Calculated properties

At the r²SCAN level, intermetallic FeRhGa$_{2}$ (space group P4/mmm, #123) shows a formation energy of -0.35 eV per atom.

According to HSE, Cu2HgSnSeS3 (space group Cm) has a formation energy of -0.40 eV per atom.

At the r2SCAN+rVV10 level, YInHfTe5 (space group P21/m) shows a formation energy of -0.99 eV per atom.

Experimentally, GdPt (Pnma) has a formation enthalpy of -218.6 kJ/mol (powder, direct synthesis calorimetry). At the r²SCAN level, GdPt (space group Pnma) shows a formation energy of -1.27 eV per atom.

At the r2SCAN+rVV10 level, Sc$_{2}$Se$_{3}$ (scandium selenide) (space group C2/m, #12) shows a formation energy of -1.97 eV per atom.

At the r2SCAN+rVV10 level, LaCe3O4Br4 (space group Amm2) shows a formation energy of -3.25 eV per atom.

According to GGA-PBEsol, Mg$_{3}$PCl$_{3}$ (space group Pm, #6) has a formation energy of -1.33 eV per atom.

When HfSiO4 (I41/amd) is measured, the formation enthalpy is -2050 kJ/mol (powder, 298 K, drop solution calorimetry). At the r²SCAN level, HfSiO4 (space group I41md) shows a formation energy of -3.23 eV per atom.

At the r²SCAN level, ScCuGe (scandium copper germanide) (space group P-62m, #189) shows a formation energy of -0.72 eV per atom.

At the r²SCAN level, FrPd$_{2}$O$_{3}$ (francium palladium oxide) (space group R-3m, #166) shows a formation energy of -0.84 eV per atom.

According to GGA-PBEsol, Co$_{2}$Zn$_{2}$SnGe (cobalt zinc tin germanide) (space group Amm2, #38) has a formation energy of -0.10 eV per atom.

According to PET-OMAD-S (machine-learned potential), intermetallic GaScBi$_{2}$ (space group Ama2, #40) has a formation energy of -0.14 eV per atom.

According to r2SCAN+rVV10, C$_{2}$H$_{6}$OSe (space group P-1, #2) has a formation energy of -0.21 eV per atom.

At the r²SCAN level, SiTeS (space group I2$_{1}$2$_{1}$2$_{1}$, #24) shows a formation energy of -0.39 eV per atom.

According to r²SCAN, intermetallic Ti$_{13}$Ni$_{2}$ (space group P-1, #2) has a formation energy of -0.07 eV per atom.

At the r2SCAN+U level, BaWF$_{7}$ (barium tungsten fluoride) (space group P2$_{1}$/c, #14) shows a formation energy of -3.23 eV per atom.

According to r²SCAN, Pd2AuGaO5 (space group Amm2) has a formation energy of -0.84 eV per atom.

At the r²SCAN level, Y2Mo2Si2C (space group C2/m) shows a formation energy of -0.67 eV per atom.

According to DFT-LDA, Au$_{3}$C (gold carbide) (space group R-3m, #166) (remark: doubtful: it includes the strain energy of another functional's geometry) has a formation energy of 0.92 eV per atom.

In experiments on MoO3 (Pnma), the formation enthalpy is -745.3 kJ/mol (298 K, Kubaschewski thermochemical tables). At the HSE06+D3 level, alpha-MoO$_{3}$ (space group Pnma, #62) shows a formation energy of -1.78 eV per atom.

At the HSE level, HgGe$_{2}$SnTe$_{4}$ (space group Cmmm, #65) (remark: doubtful: it includes the strain energy of another functional's geometry) shows a formation energy of -0.07 eV per atom.

At the r2SCAN+U level, CaMnSnO$_{4}$ (calcium manganese tin oxide) (space group Imma, #74) shows a formation energy of -2.36 eV per atom.

At the GGA-PBEsol level, intermetallic Fe$_{2}$Co (space group Cmcm, #63) shows a formation energy of -0.01 eV per atom.

According to r²SCAN, LiSc2InS4 (space group R-3m) has a formation energy of -1.76 eV per atom.